crystal & space group & case & measured & theory & remark & result \\
\hline
ScZr2TiN4 & P2/m & - & - & r2SCAN & - & plasma frequency ωp 6.21 eV; root mean square (RMS) electron velocity on the Fermi surface 7.10 ×10⁵ m/s; interconnect figure of merit ρλ 9.62 ×10⁻¹⁶ Ω m²; ωp,min 5.92 eV; max. plasma freq. 6.43 eV; ρ0λ along the best axis 9.11 ×10⁻¹⁶ Ω m² \\
Hf3Cu4Ge2 & P-62m & - & - & PBEsol + SOC & - & ħω_ph at 50% of cumulative ρ(77 K) 13 meV \\
(1 1 0)-oriented Ba2CdP2 surface & #36 & 12.9 Å thick film & - & HSE06 & - & calculated E_gap 1.28 eV \\
Pb2AcUS6 & R3 & - & - & r2SCAN+rVV10 & - & U–S nearest-neighbor distance 2.62 Å; Pb–S nearest-neighbor distance 2.89 Å; Ac–S nearest-neighbor distance 2.92 Å \\
NbP2 & C2/m & (111) surface & - & r2SCAN & - & WF 4.69 eV \\
Sr3Ni4Sn4 & #71 & - & - & r2SCAN & - & calculated E_gap 0.00 eV \\
Y12Ni5Bi & #71 & - & - & r2SCAN & - & ΔEf -0.36 eV/atom \\
HfMoP & #189 & - & - & PBEsol + SOC & - & ρa(300 K) 82 micro-ohm cm; c-axis resistivity at room temperature 28 micro-ohm cm \\
K2AgIn3F12 & #166 & - & - & HSE06 & - & calculated E_gap 4.41 eV \\
ScAgCuAl & #216 & - & - & rMS-RPBEl & - & ΔEf -0.38 eV/atom \\
NbW6Mo5 & #71 & - & - & r2SCAN & metallic, and in good metals electrons carry most of the heat & bulk-to-shear modulus ratio 2.07; compressional wave velocity 5.70 km/s; transverse sound velocity 3.09 km/s; Debye velocity 3.45 km/s; T_Debye 408 K; minimum lattice contribution to the thermal conductivity 1.0 W m-1 K-1 \\
KGdYCl4 & #1 & - & - & r2SCAN & - & V/N 26.7 Å3/atom \\
SrCa3Te2S2 & #65 & +0.75% biaxial strain parallel to (001) & - & PBEsol & - & V/N 28.4 Å3/atom \\
ScV4Al8 & #139 & - & - & r2SCAN & - & ΔEf -0.33 eV/atom \\
ZrH2Cl3 & #194 & - & - & r2SCAN+rVV10 & - & magnitude of CQ(H) 0.224 MHz; highest pure quadrupole resonance frequency of hydrogen 0.168 MHz; chlorine electric field gradient (Vzz) -4.05 ×10²¹ V/m²; (Vxx − Vyy)/Vzz at the Cl site 0.38; magnitude of CQ(Cl) 7.99 MHz; highest pure quadrupole resonance frequency of chlorine 4.09 MHz \\
InCl (indium(I) chloride) & #72 & - & InCl (P213): volume = 29.56 Å³/atom (diffraction) & r2SCAN+rVV10 & - & V/N 28.0 Å3/atom \\
zinc-blende silicon carbide & - & phosphorus atom occupying a silicon lattice site, Δμ at the growth limit of lowest defect ΔHf & - & r2SCAN with HSE06 band edges & further charges may be stable & E_form at the VBM (q = +1) -1.44 eV; E_form at the VBM (q = 0) 0.75 eV \\
La2BiS & R-3m & - & - & r2SCAN+rVV10 & - & La–S nearest-neighbor distance 3.02 Å; La–Bi nearest-neighbor distance 3.24 Å \\
Na3U2TaN6 & #12 & - & - & r2SCAN & - & mean Na Bader volume 8.7 Å3; mean U Bader volume 16.4 Å3; mean Ta Bader volume 10.6 Å3; mean N Bader volume 16.2 Å3 \\
Nb3Mo3IrAl & #146 & - & - & PBEsol & - & bulk modulus B 234 GPa \\
Ta4Nb5Pt2 & #12 & - & - & r2SCAN & - & DOS at EF with SOC 0.67 per eV per atom; SOC-corrected cohesive energy 6.85 eV/atom \\
ordered BaGa0.5Al1.5 & #25 & - & - & r2SCAN & - & mean Ba Bader volume 30.6 Å3; mean Ga Bader volume 37.5 Å3; mean Al Bader volume 28.4 Å3 \\
Rh2PtB2 & Cc & - & - & r2SCAN & - & maximum ρλ over the transport axes 22.8 ×10⁻¹⁶ Ω m² \\
Cu2C4N2H3SCl & #2 & - & - & r2SCAN+rVV10 & - & energy above the convex hull 231 meV atom⁻¹; energy of cohesion 4.72 eV/atom; ρ_calc 2.98 g/cc \\